Compound & Space group & System & expt. & Theory & Remark & Result \\
\hline
Zn$_{3}$Fe$_{3}$(AsO$_{4}$)$_{4}$ & P2$_{1}$/c & - & - & r2SCAN+U & - & E$_{hull}$ 48 meV per atom; mass per unit volume 4.68 g/cm3 \\
Ge–As–Te–Se glass (21 at.% Ge, 28 at.% As, 29 at.% Te and 22 at.% Se) & - & - & - & r2SCAN+rVV10 & a learned potential made the glass; this method failed its lab check; its conductivities tend to be low & Allen-Feldman thermal conductivity at room temperature 0.138 W/m-K; 300 K thermal diffusivity 0.107 mm²/s \\
Ca$_{2}$Pt$_{2}$Ge & C2/c & - & - & r²SCAN & - & maximum phonon frequency ω$_{max}$ at the Gamma point (no NAC) 231 1/cm; minimum optical vibrational frequency 64 1/cm; Ca vibrational wavenumber (in phase with its own images) 172.4 1/cm \\
Ce$_{5}$Zr$_{3}$O$_{16}$ & C222 & - & - & r²SCAN & - & mass per unit volume 6.67 g/cm3; energy above the lowest-energy combination of other phases 42 meV per atom; E$_{coh}$ per atom 7.12 eV per atom \\
tetragonal CsAgCl$_{2}$ & - & - & CsAgCl2 (Cmcm): volume = 29.84 Å³/atom (diffraction) & r2SCAN+rVV10 & - & atomic volume 30.5 Å3/atom \\
TiNb$_{2}$O$_{6}$ & P321 & - & - & PBEsol+U, of the electrons alone, at long wavelengths & - & Δn 0.103; refractive index (RI) 2.665 \\
ordered Hf$_{0.5}$Zr$_{1.5}$Ag & P4mm & - & - & r²SCAN & - & reflectivity at 450 nm 61 %; reflectivity at 550 nm 54 %; reflectivity at 633 nm 57 %; reflectivity at 650 nm 57 % \\
TiSbTe & Immm & - & - & r²SCAN & - & atomic volume 23.3 Å3/atom \\
tetragonal CoGa$_{3}$ (001) on a cubic Ir (100) substrate & - & - & - & r2SCAN+rVV10 & - & ideal work of separation 5.12 J/m2; shortest interatomic distance across the interface 2.50 Å; work function of CoGa$_{3}$ minus that of Ir -1.56 eV \\
Y$_{2}$ReO$_{5}$ & I4/m & - & - & r²SCAN & - & computed band gap 1.33 eV \\
InAl$_{2}$NP$_{2}$ & I$\bar{4}$m2 & +2.25% shear strain between [100] and [001] & - & PBEsol & - & min. optical phonon freq. at Γ (imag. as negative) 78.42 1/cm; lattice thermal conductivity at room temperature, averaged over x, y and z 12.74 W/m-K; basal-plane (⊥ c) lattice thermal conductivity at room temperature 15.82 W/m-K; κ$_{l}$,avg (300 K, no isotope scattering) 12.76 W/m-K \\
Zr$_{3}$Au$_{2}$In & P4/mmm & Ti-on-Zr substitution (TiZr) (next to 4 Au, 4 In and 4 Zr), 1 in 12 & - & HSE03 & - & average DOS within approximately ±0.4 eV of the Fermi level 0.799 states/eV per atom \\
YScSe$_{3}$ & Pnma & - & - & HSE06, on the structure from r2SCAN+rVV10 & - & ε$_{∞}$ (HSE06) 7.93 \\
Au6Zn & R-3m & - & - & r²SCAN & elastically unstable & C$_{11}$ 161 GPa; C$_{12}$ 144 GPa; C$_{13}$ 121 GPa; C$_{33}$ 200 GPa; C$_{44}$ -4.4 GPa; C$_{14}$ 8.1 GPa \\
FePd$_{8}$Zn$_{2}$ & Immm & - & - & r²SCAN & - & product of resistivity and electron mean free path along the least favourable axis 16.7 ×10⁻¹⁶ Ω m²; spin polarization P of the electric current 22 % \\
RbMg$_{4}$PAs$_{2}$ & P4/mmm & - & - & OFR2 & doubtful & CBM effective mass 0.38 m_0 \\
amorphous Si76H24 at 2.240 g/cm³ & - & - & - & r2SCAN+rVV10 & a learned potential made the glass & harmonic specific heat at 500 K 0.955 J/(g K); harmonic specific heat at 600 K 0.995 J/(g K) \\
C15 ZrW$_{2}$ & - & - & - & r²SCAN & - & C$_{11}$ 329 GPa; C$_{12}$ 169 GPa; C$_{44}$ 103 GPa \\
PbMoO3(SeO3) & P-1 & - & - & r²SCAN & - & C$_{45}$ 1.7 GPa; C$_{46}$ -4.7 GPa; C$_{56}$ -1.7 GPa \\
CaTlTeI & R3m & free-standing 2D crystal, 1 layer & - & HSE06+BSE & - & binding energy E$_{bind}$ of the lowest momentum-direct exciton 0.703 eV; first bright exciton energy E$_{X}$ 2.427 eV \\
La$_{3}$AuO$_{6}$ & P2/m & holes in the valence band & - & r2SCAN with spin–orbit coupling & - & S at carrier concentration 1e+18 cm⁻³ and T = 600 K 739 μV K⁻¹; S at carrier concentration 1e+19 cm⁻³ and T = 600 K 541 μV K⁻¹; S at carrier concentration 1e+20 cm⁻³ and T = 600 K 343 μV K⁻¹; S at carrier concentration 1e+21 cm⁻³ and T = 600 K 151 μV K⁻¹ \\
Ho3Ag3Ga8 & Immm & - & - & r²SCAN & metallic, and in good metals electrons carry most of the heat & B/G ratio 1.79; longitudinal elastic wave velocity (v$_{l}$) 4.25 km/s; transverse elastic wave velocity v$_{t}$ 2.40 km/s; mean sound velocity v$_{m}$ 2.67 km/s; characteristic Debye temperature Θ 301 K; minimum lattice thermal conductivity κ$_{min}$ 0.72 W/m-K \\
TiTaNi$_{3}$ & C2/m & - & - & r²SCAN & - & product of resistivity and electron mean free path along the least favourable axis 27.2 ×10⁻¹⁶ Ω m² \\
Na10LiAl11O22 & Cm & - & - & r²SCAN & - & modulus of elasticity in shear 47 GPa; Young's modulus (Y) 119 GPa \\